Calculations on dysprosium tungstate (space group C2/c) (at 600 K) with DFT (r2SCAN) yield a lattice thermal conductivity κ_L in the a direction of 1.3 W/m-K, a κ_lat (b axis) of 1.3 W/m-K and a c-axis lattice thermal conductivity of 1.3 W/m-K.
With r²SCAN+U, we obtain for silver cobalt oxide (space group P6_3/mmc) (at 600 K) a lattice component of thermal conductivity (κ_l) of 34 W/m-K, a phonon thermal conductivity of the isotopically pure crystal of 34 W/m-K, a κ_lat (grain size 100 nm) of 24 W/m-K, a lattice thermal diffusivity (D_lat) of 9.7 mm²/s, an isochoric volumetric heat capacity of 3.48 MJ/(m³ K) and a heat-capacity-weighted phonon–phonon linewidth in per cent of frequency of 1.0.
Calculations on AgAsO2 (space group C2) (at 300 K) with DFT (r2SCAN) yield a lattice component of thermal conductivity (κ_l) of 1.3 W/m-K, a phonon thermal conductivity of the isotopically pure crystal of 1.3 W/m-K, a κ_lat (grain size 100 nm) of 1.1 W/m-K, a lattice thermal diffusivity (D_lat) of 0.64 mm²/s, an isochoric volumetric heat capacity of 2.02 MJ/(m³ K) and a heat-capacity-weighted phonon–phonon linewidth in per cent of frequency of 7.1.
Calculations on In3Ru (space group P4_2/mnm) (at 300 K) with DFT (r2SCAN) yield a lattice component of thermal conductivity (κ_l) of 3.8 W/m-K, a phonon thermal conductivity of the isotopically pure crystal of 3.8 W/m-K, a κ_lat (grain size 100 nm) of 2.4 W/m-K, a lattice thermal diffusivity (D_lat) of 2.1 mm²/s, an isochoric volumetric heat capacity of 1.77 MJ/(m³ K) and a heat-capacity-weighted phonon–phonon linewidth in per cent of frequency of 1.2. As measured, it has a thermal conductivity of 5.5 W/(m K) (300 K, less the electrons' part, lattice part).
Calculations on orthorhombic CaCl2 (space group Pnnm) (at 300 K) with r²SCAN+rVV10 yield a lattice thermal conductivity κ_L in the a direction of 2.2 W/m-K, a κ_lat (b axis) of 2.6 W/m-K and a c-axis lattice thermal conductivity of 2.8 W/m-K. Experiment gives it a thermal conductivity of 0.04 W/(cm K).
Calculations on RhGdSr3O6 (space group R-3c) (at 600 K) with DFT (r2SCAN) yield a lattice component of thermal conductivity (κ_l) of 2.6 W/m-K, a phonon thermal conductivity of the isotopically pure crystal of 2.6 W/m-K, a κ_lat (grain size 100 nm) of 2.2 W/m-K, a lattice thermal diffusivity (D_lat) of 0.94 mm²/s, an isochoric volumetric heat capacity of 2.75 MJ/(m³ K) and a heat-capacity-weighted phonon–phonon linewidth in per cent of frequency of 4.2.
Calculations on NiMg6CaO8 (space group P4/mmm) (at 300 K) with r²SCAN+U yield a lattice component of thermal conductivity (κ_l) of 16 W/m-K, a phonon thermal conductivity of the isotopically pure crystal of 17 W/m-K, a κ_lat (grain size 100 nm) of 8.4 W/m-K, a lattice thermal diffusivity (D_lat) of 5.0 mm²/s, an isochoric volumetric heat capacity of 3.22 MJ/(m³ K) and a heat-capacity-weighted phonon–phonon linewidth in per cent of frequency of 1.6.
Calculations on FeBa2S3 (space group Pnma) (at 600 K) with r²SCAN+rVV10 yield a lattice component of thermal conductivity (κ_l) of 1.3 W/m-K, a phonon thermal conductivity of the isotopically pure crystal of 1.3 W/m-K, a κ_lat (grain size 100 nm) of 1.1 W/m-K, a lattice thermal diffusivity (D_lat) of 0.86 mm²/s, an isochoric volumetric heat capacity of 1.55 MJ/(m³ K) and a heat-capacity-weighted phonon–phonon linewidth in per cent of frequency of 4.1.
Calculations on NiNaIO6 (space group P312) (at 300 K) with DFT (r2SCAN) yield a lattice thermal conductivity κ_L in the a direction of 19 W/m-K, a κ_lat (b axis) of 19 W/m-K and a c-axis lattice thermal conductivity of 1.6 W/m-K.
With DFT (r2SCAN), we obtain for potassium tetrafluoroaluminate (space group P2_1/m) (at 300 K) a lattice component of thermal conductivity (κ_l) of 3.5 W/m-K, a phonon thermal conductivity of the isotopically pure crystal of 3.5 W/m-K, a κ_lat (grain size 100 nm) of 3.2 W/m-K, a lattice thermal diffusivity (D_lat) of 1.4 mm²/s, an isochoric volumetric heat capacity of 2.46 MJ/(m³ K) and a heat-capacity-weighted phonon–phonon linewidth in per cent of frequency of 3.9.
With DFT (r2SCAN), we obtain for HgAs2O6 (space group P-31m) (at 600 K) a lattice thermal conductivity κ_L in the a direction of 5.6 W/m-K, a κ_lat (b axis) of 5.6 W/m-K and a c-axis lattice thermal conductivity of 1.9 W/m-K.
With DFT (r2SCAN), we obtain for Mg2GaSbO6 (space group R3) (at 600 K) a lattice thermal conductivity κ_L in the a direction of 5.4 W/m-K, a κ_lat (b axis) of 5.4 W/m-K and a c-axis lattice thermal conductivity of 6.1 W/m-K.
With DFT (r2SCAN), we obtain for Ti2PdBa4O10 (space group Cmce) (at 600 K) a lattice thermal conductivity κ_L in the a direction of 1.5 W/m-K, a κ_lat (b axis) of 0.94 W/m-K and a c-axis lattice thermal conductivity of 1.3 W/m-K.
With DFT (r2SCAN), we obtain for RbGa3 (space group I-4m2) (at 600 K) a lattice component of thermal conductivity (κ_l) of 0.83 W/m-K, a phonon thermal conductivity of the isotopically pure crystal of 0.83 W/m-K, a κ_lat (grain size 100 nm) of 0.71 W/m-K, a lattice thermal diffusivity (D_lat) of 0.50 mm²/s, an isochoric volumetric heat capacity of 1.66 MJ/(m³ K) and a heat-capacity-weighted phonon–phonon linewidth in per cent of frequency of 4.9.
Calculations on RhSrBaO3 (space group C2/m) (at 600 K) with DFT (r2SCAN) (remark: metallic, and in good metals electrons carry most of the heat; the lattice part leaves out scattering by electrons, so may be too high) yield a lattice thermal conductivity κ_L in the a direction of 2.3 W/m-K, a κ_lat (b axis) of 3.5 W/m-K and a c-axis lattice thermal conductivity of 1.9 W/m-K.
With DFT (r2SCAN), we obtain for ZnBaTe2O7 (space group Ama2) (at 600 K) a lattice thermal conductivity κ_L in the a direction of 2.6 W/m-K, a κ_lat (b axis) of 1.0 W/m-K and a c-axis lattice thermal conductivity of 1.9 W/m-K.
Calculations on AgSiF5 (space group C2/c) (at 300 K) with DFT (r2SCAN) yield a lattice component of thermal conductivity (κ_l) of 1.8 W/m-K, a phonon thermal conductivity of the isotopically pure crystal of 1.8 W/m-K, a κ_lat (grain size 100 nm) of 1.7 W/m-K, a lattice thermal diffusivity (D_lat) of 0.77 mm²/s, an isochoric volumetric heat capacity of 2.29 MJ/(m³ K) and a heat-capacity-weighted phonon–phonon linewidth in per cent of frequency of 7.7.
With DFT (r2SCAN), we obtain for PtCoCuS4 (space group Imma) (at 300 K) a lattice component of thermal conductivity (κ_l) of 21 W/m-K, a phonon thermal conductivity of the isotopically pure crystal of 21 W/m-K, a κ_lat (grain size 100 nm) of 8.2 W/m-K, a lattice thermal diffusivity (D_lat) of 9.3 mm²/s, an isochoric volumetric heat capacity of 2.21 MJ/(m³ K) and a heat-capacity-weighted phonon–phonon linewidth in per cent of frequency of 0.64.
With DFT (r2SCAN), we obtain for FeThAsN (space group P4/nmm) (at 600 K) a lattice component of thermal conductivity (κ_l) of 6.7 W/m-K, a phonon thermal conductivity of the isotopically pure crystal of 6.7 W/m-K, a κ_lat (grain size 100 nm) of 4.8 W/m-K, a lattice thermal diffusivity (D_lat) of 3.0 mm²/s, an isochoric volumetric heat capacity of 2.20 MJ/(m³ K) and a heat-capacity-weighted phonon–phonon linewidth in per cent of frequency of 2.2.
Calculations on pyrochlore gadolinium stannate (at 300 K) with DFT (r2SCAN) yield a lattice component of thermal conductivity (κ_l) of 4.4 W/m-K, a phonon thermal conductivity of the isotopically pure crystal of 4.4 W/m-K, a κ_lat (grain size 100 nm) of 2.6 W/m-K, a lattice thermal diffusivity (D_lat) of 1.8 mm²/s, an isochoric volumetric heat capacity of 2.49 MJ/(m³ K) and a heat-capacity-weighted phonon–phonon linewidth in per cent of frequency of 3.2.
Calculations on ordered Mg0.5Zn0.5MnO3 (space group R3) (at 600 K) with r²SCAN+U yield a lattice thermal conductivity κ_L in the a direction of 5.9 W/m-K, a κ_lat (b axis) of 5.9 W/m-K and a c-axis lattice thermal conductivity of 4.0 W/m-K.
With r²SCAN+rVV10, we obtain for SnGaCuSe4 (space group I-4) (at 300 K) a lattice thermal conductivity κ_L in the a direction of 5.0 W/m-K, a κ_lat (b axis) of 5.0 W/m-K and a c-axis lattice thermal conductivity of 5.8 W/m-K.
Calculations on GaNiNd3S7 (space group P6_3) (at 300 K) with DFT (r2SCAN) yield a lattice component of thermal conductivity (κ_l) of 1.7 W/m-K, a phonon thermal conductivity of the isotopically pure crystal of 1.7 W/m-K, a κ_lat (grain size 100 nm) of 1.2 W/m-K, a lattice thermal diffusivity (D_lat) of 0.97 mm²/s, an isochoric volumetric heat capacity of 1.74 MJ/(m³ K) and a heat-capacity-weighted phonon–phonon linewidth in per cent of frequency of 2.1.
Calculations on VSc2Te4 (space group Cm) (at 300 K) with r²SCAN+rVV10 yield a lattice thermal conductivity κ_L in the a direction of 3.6 W/m-K, a κ_lat (b axis) of 5.5 W/m-K and a c-axis lattice thermal conductivity of 3.4 W/m-K.
With r²SCAN+rVV10, we obtain for ordered Mg0.5Hg0.5Se (space group R3m) (at 300 K) a lattice component of thermal conductivity (κ_l) of 1.6 W/m-K, a phonon thermal conductivity of the isotopically pure crystal of 1.6 W/m-K, a κ_lat (grain size 100 nm) of 1.3 W/m-K, a lattice thermal diffusivity (D_lat) of 1.1 mm²/s, an isochoric volumetric heat capacity of 1.43 MJ/(m³ K) and a heat-capacity-weighted phonon–phonon linewidth in per cent of frequency of 7.3.
With DFT (r2SCAN), we obtain for KCaBe2B2O6F (space group P-31c) (at 600 K) a lattice component of thermal conductivity (κ_l) of 2.8 W/m-K, a phonon thermal conductivity of the isotopically pure crystal of 2.8 W/m-K, a κ_lat (grain size 100 nm) of 2.6 W/m-K, a lattice thermal diffusivity (D_lat) of 0.85 mm²/s, an isochoric volumetric heat capacity of 3.25 MJ/(m³ K) and a heat-capacity-weighted phonon–phonon linewidth in per cent of frequency of 5.1.
Calculations on ZnTeO4 (space group C2/c) (at 300 K) with DFT (r2SCAN) yield a lattice component of thermal conductivity (κ_l) of 5.8 W/m-K, a phonon thermal conductivity of the isotopically pure crystal of 5.9 W/m-K, a κ_lat (grain size 100 nm) of 4.0 W/m-K, a lattice thermal diffusivity (D_lat) of 2.5 mm²/s, an isochoric volumetric heat capacity of 2.31 MJ/(m³ K) and a heat-capacity-weighted phonon–phonon linewidth in per cent of frequency of 2.4.
With DFT (r2SCAN), we obtain for YbCaH2Cl2 (space group P4mm) (at 600 K) a lattice thermal conductivity κ_L in the a direction of 1.8 W/m-K, a κ_lat (b axis) of 1.8 W/m-K and a c-axis lattice thermal conductivity of 0.57 W/m-K.
With r²SCAN+rVV10, we obtain for 1T-hafnium diselenide (at 600 K) a lattice component of thermal conductivity (κ_l) of 4.0 W/m-K, a phonon thermal conductivity of the isotopically pure crystal of 4.0 W/m-K, a κ_lat (grain size 100 nm) of 2.6 W/m-K, a lattice thermal diffusivity (D_lat) of 2.4 mm²/s, an isochoric volumetric heat capacity of 1.62 MJ/(m³ K) and a heat-capacity-weighted phonon–phonon linewidth in per cent of frequency of 5.9.
With DFT (r2SCAN), we obtain for hollandite Ru6BaO12 (space group P4/n) (at 300 K) (remark: metallic, and in good metals electrons carry most of the heat; the lattice part leaves out scattering by electrons, so may be too high) a lattice component of thermal conductivity (κ_l) of 5.6 W/m-K, a phonon thermal conductivity of the isotopically pure crystal of 5.6 W/m-K, a κ_lat (grain size 100 nm) of 4.0 W/m-K, a lattice thermal diffusivity (D_lat) of 2.2 mm²/s, an isochoric volumetric heat capacity of 2.57 MJ/(m³ K) and a heat-capacity-weighted phonon–phonon linewidth in per cent of frequency of 0.89.
Calculations on double perovskite TmSr2SbO6 (at 300 K) with DFT (r2SCAN) yield a lattice thermal conductivity κ_L in the a direction of 3.6 W/m-K, a κ_lat (b axis) of 3.6 W/m-K and a c-axis lattice thermal conductivity of 3.6 W/m-K.
Calculations on Y3CuSiSe7 (space group P63) (at 300 K) with DFT (r2SCAN) yield a lattice component of thermal conductivity (κ_l) of 1.4 W/m-K, a phonon thermal conductivity of the isotopically pure crystal of 1.4 W/m-K, a κ_lat (grain size 100 nm) of 1.1 W/m-K, a lattice thermal diffusivity (D_lat) of 0.82 mm²/s, an isochoric volumetric heat capacity of 1.68 MJ/(m³ K) and a heat-capacity-weighted phonon–phonon linewidth in per cent of frequency of 2.0.